Simulation summary

- orthorhombic Cs2OSeCl4 (Cmcm): r2SCAN+rVV10 convex hull distance ΔE_hull 22 meV atom⁻¹, cohesive energy of the solid 3.07 eV/atom, crystallographic density Dx 3.39 g cm⁻³
- benitoite-type KMgP3O9, point defect C_O, 12l Wyckoff site, x = 0.07, y = 0.41, z = 0.12: r2SCAN with HSE06 band edges (−/0) thermodynamic transition level above the valence band edge 3.17 eV, (−/0) thermodynamic transition level below the conduction band edge 3.85 eV, (2−/−) thermodynamic transition level above the valence band edge 4.03 eV, (2−/−) thermodynamic transition level below the conduction band edge 2.98 eV
- tetragonal U2SbN2 (I4/mmm): HISS theoretical VBM–CBM gap 0.00 eV
- Os3Sn gate on amorphous ZrO2: r2SCAN with HSE06 band edges (remark: a learned potential made the glass; doubtful) p-type Schottky barrier height 3.51 eV
- monoclinic potassium magnesium uranium sulfide (K3Mg2US6) (C2/m): r²SCAN EFG Vzz (Mg) 0.184 ×10²¹ V/m², EFG asymmetry parameter η at the Mg site 0.22, magnitude of CQ(Mg) 0.884 MHz, maximum magnesium nuclear quadrupole resonance (NQR) frequency 0.263 MHz
- triclinic barium titanium sulfide (BaTi10S16) (P-1): r²SCAN minimum Ti–S interatomic distance 2.38 Å, minimum Ba–S interatomic distance 3.34 Å
- hexagonal MgPo (magnesium polonide) (P63mc): r2SCAN+rVV10 lattice contribution to the thermal conductivity along a at room temperature (Boltzmann transport, r2SCAN functional) 5.32 W m⁻¹ K⁻¹, b-axis κl at room temperature obtained by solving the BTE with the r²SCAN functional 5.32 W m⁻¹ K⁻¹, κL along c at room temperature (r2SCAN-BTE) 6.31 W m⁻¹ K⁻¹, phonon mean free path at which the normalized cumulative κL reaches 0.5 (BTE with r2SCAN, T = 300 K) 181.9 nm, isotope-pure κph at room temperature, averaged over directions (BTE, r2SCAN) 5.65 W m⁻¹ K⁻¹, proportion of heat-carrying phonon scattering due to four-phonon interactions in an r2SCAN BTE calculation at room temperature 25.1 %
- AgAu2TaTe4 (P-42c), (110) surface: r2SCAN+rVV10 surface energy γ 0.53 J m-2
- SrInAlTe4 (P4/nbm): r2SCAN+rVV10 B/G ratio 1.70, longitudinal sound velocity vL 3.08 km s⁻¹, shear-wave speed cs 1.77 km s⁻¹, average sound speed v_avg 1.96 km s⁻¹, Debye temp. 179 K, theoretical minimum κL 0.35 W m⁻¹ K⁻¹
- monoclinic calcium lanthanum tantalum oxide (Ca2LaTaO6) (Pc), at 300 kelvin: r²SCAN percentage ratio of third-order to harmonic forces under classical thermal sampling 15, four-phonon scattering as a percentage of all scattering of heat-carrying phonons 21, wave-like tunneling share of κL in percent 32
- monoclinic titanium niobium oxide (TiNbO4) (Cm): r2SCAN+U minimum Ti–O interatomic distance 1.87 Å, minimum Nb–O interatomic distance 1.90 Å
- wurtzite beryllium oxide: GW (G₀W₀@HSE06) theoretical smallest direct gap 11.22 eV; vs experiment: band gap 10.6 eV (wurtzite)
- hexagonal BaAl(BO3)F2 (BABF) (P-62c), point defect V_Al, in the growth limit that most favours this defect: r2SCAN with HSE06 band edges ΔEf(q = +3) with the Fermi energy at the VBM 4.34 eV, ΔEf(q = +2) with the Fermi energy at the VBM 4.16 eV, ΔEf(q = +1) with the Fermi energy at the VBM 5.10 eV, ΔEf(q = 0) with the Fermi energy at the VBM 6.13 eV, ΔEf(q = -1) with the Fermi energy at the VBM 8.28 eV, ΔEf(q = -2) with the Fermi energy at the VBM 10.91 eV
- tetragonal cesium protactinium oxide (Cs4Pa3O10) (I4/mmm), at 300 kelvin: r²SCAN frequency at which the normalised accumulated lattice thermal conductivity reaches 50% 58 1/cm, frequency at which the normalised accumulated lattice thermal conductivity reaches 90% 260 1/cm
- cubic ScF3 (scandium fluoride) (Pm-3m), point defect F_i: HSE (0/+) thermodynamic transition level above the valence band edge 0.90 eV, (0/+) thermodynamic transition level below the conduction band edge 7.90 eV, (−/0) thermodynamic transition level above the valence band edge 2.48 eV, (−/0) thermodynamic transition level below the conduction band edge 6.32 eV
- monoclinic Mn-Zn-Ga compound Mn3Zn2Ga2 (C2/m), neutral point defect V_Ga, periodic cell with 28 atoms: PBEsol+DMFT highest long-lived on-site d-electron moment in the paramagnetic (PM) phase 3.066 μB, highest instantaneous on-site magnetic moment of the d electrons 3.324 μB
- hexagonal Th-Tc-Pb compound Th6TcPb2 (P-62m): r²SCAN CIELAB lightness L* 83, CIELAB a* 1, CIE 1976 b* coordinate 3, chroma C* 3
- triclinic niobium sulfide (Nb2S9) (P-1), mobile electrons: r2SCAN with spin–orbit coupling (remark: The undoped crystal's own electrons and holes change the coefficient by 10 μV/K or more up to 10¹⁸ per cm³ at 900 K, and the second set's often at heavier doping and lower temperature too. Those values hang on the gap, and on giving electrons and holes the same relaxation time. r2SCAN usually makes a gap too narrow. HSE06 gives these bands a gap of 2.04 eV) thermoelectric power at 600 K and a carrier density of 1e+18 cm⁻³ -713 μV/K, thermoelectric power at 600 K and a carrier density of 1e+19 cm⁻³ -514 μV/K, thermoelectric power at 600 K and a carrier density of 1e+20 cm⁻³ -317 μV/K, thermoelectric power at 600 K and a carrier density of 1e+21 cm⁻³ -126 μV/K
- Sc12In3Al (P4/mmm): r²SCAN occupation n_3d per Sc atom 1.8, centroid of the occupied Sc 3d PDOS (EF = 0) -1.06 eV, occupation n_5s per In atom 1.2, centroid of the occupied In 5s PDOS (EF = 0) -5.90 eV, occupation n_5p per In atom 2.9, centroid of the occupied In 5p PDOS (EF = 0) -1.92 eV
- orthorhombic calcium yttrium fluoride (CaY2F8) (Fmm2): r²SCAN spontaneous polarization Ps 20.0 μC/cm², barrier height for polarisation switching, upper bound 16.9 meV atom⁻¹, potential-well depth of the polar phase (upper limit) 16.9 meV atom⁻¹, intrinsic coercive field Ec (upper bound) 18.0 MV/cm, energy of the nonpolar reference structure relative to the polar phase 16.9 meV atom⁻¹
- cubic Ag3Sn2Si3P6 (I-43m): G₀W₀@r2SCAN, with spin-orbit coupling where it matters, at 300 K conduction-band density of states mass from G₀W₀ 1.02 m_e
- tetragonal potassium scandium fluoride (K2ScF5) (P4/mmm): r2SCAN+D3(BJ)-ATM (remark: doubtful) electron effective mass 3.56 m_e
- rhombohedral calcium lanthanum niobium oxide (Ca2LaNbO6) (R3), point defect F_O, site multiplicity 9, Wyckoff letter b, coordinates 0.07, 0.67, 0.28: HSE (remark: further charges may be stable) (0/+) thermodynamic transition level above the valence band edge 4.51 eV, (0/+) thermodynamic transition level below the conduction band edge 0.81 eV
- orthorhombic Ca-Mg-Ga compound CaMg2Ga10 (Fmmm): r²SCAN Drude plasma frequency 6.84 eV, root mean square (RMS) electron velocity on the Fermi surface 9.54 ×10⁵ m/s, ρ0λ product 10.8 ×10⁻¹⁶ Ω m², smallest intraband plasma frequency 6.35 eV, largest principal plasma frequency 7.11 eV, ρ0λ along the best axis 10.3 ×10⁻¹⁶ Ω m²